First-principles data

Within r2SCAN, LaCuO₃ (Ama2) is found to have an energy above the convex hull of 23 meV atom⁻¹, an E_coh of 5.51 eV per atom and a density ρ of 5.98 g/cc.

Within r²SCAN+rVV10, La₆GeSb₂Se₃ (C2/m) is found to have a plasma energy of 3.31 eV, a square root of the mean-square Fermi velocity of 6.16 ×10⁵ m/s, a ρλ of 28.2 ×10⁻¹⁶ Ω m², a ħω_p,min of 3.25 eV, a max. plasma freq. of 3.39 eV and a resistivity–mean free path product along the best axis of 26.9 ×10⁻¹⁶ Ω m².

Fe₃Ru (P-6m2) was studied in PBEsol+DMFT at 600 K with a fixed double counting, paramagnetic, where its gap in the paramagnetic DMFT spectral function equals 0.0 eV, its correlation-induced mass enhancement calculated with DMFT equals 2.49, its γ_DMFT per f.u. equals 34.1 mJ/(mol K²), its instantaneous local moment from dynamical mean-field theory equals 2.324 μ_B and its long-time local moment from DMFT equals 1.47 μ_B.

Mg₃InGa₂ (P4/mmm) was studied in r2SCAN, where its atomic volume equals 19.9 Å^3/atom.

Measurements on Pb2In2Si2O9 (Pna21) find a volume of 14.01 Å³/atom (diffraction). Pb₂In₂Si₂O₉ (Pna2₁) was studied in r2SCAN, where its atomic volume equals 14.3 Å^3/atom.

Within r2SCAN, LiLa₄AgO₈ (Cmmm) is found to have an energy above the convex hull of 0.0 meV atom⁻¹, an E_coh of 6.00 eV per atom and a density ρ of 6.43 g/cc.

Within r²SCAN+U, V9O22 (P21/m) is found to have an energy above the convex hull of 32 meV atom⁻¹ and a density ρ of 3.54 g/cc.

a (011)-oriented Na₂TiCl₄ surface (Pbam) (terminated by NaCl over Cl) was studied in r²SCAN+U, where its E_SS − E_V (filled surface states) equals 0.32 eV, its depth of empty surface states below the conduction band minimum equals 0.16 eV and its azimuthally averaged tensile surface stress equals -0.1 N/m.